Computed values

We ran DFT-HSE06 on a defect pair of a hydrogen interstitial defect and a vacant gallium site in β-gallium oxide (remark: the host may rearrange around v_Ga–H_i(+1); v_Ga–H_i can rearrange into a lower defect; v_Ga can rearrange into a lower defect) and found that its pair binding energy (isolated defects minus complex) for Va_{Ga} (q = 0) + H_{i} (q = +1) -> (Va_{Ga}-H_{i}) (q = +1) is 1.90 eV.

When hexagonal YSi2 (yttrium disilicide) (#191) (+0.8% strain applied along the [0001] axis) is calculated with PET-MAD-S 1.6 (machine-learned potential), the atomic volume is 19.3 Å³ per atom. Experiment gives unstrained YSi2 (P6/mmm) a volume of 17.71 Å³/atom (diffraction).

When trigonal Li3SmBi2 (#164) is calculated with DFT-HSE06 (remark: 4f levels left out), the calculated band gap is 0.00 eV.

We ran r2SCAN+rVV10 on rhombohedral Sc(HCO2)3 (scandium formate) (#167) and found that its maximum phonon frequency is 3063 cm⁻¹, its highest Γ-point LO phonon wavenumber is 3062 cm⁻¹, its mean phonon frequency is 828 cm⁻¹, its Debye temperature θ_D from the average phonon frequency is 1588 K, its widest gap in the phonon density of states is 1313 cm⁻¹ and its zero-point energy is 154.0 meV/atom.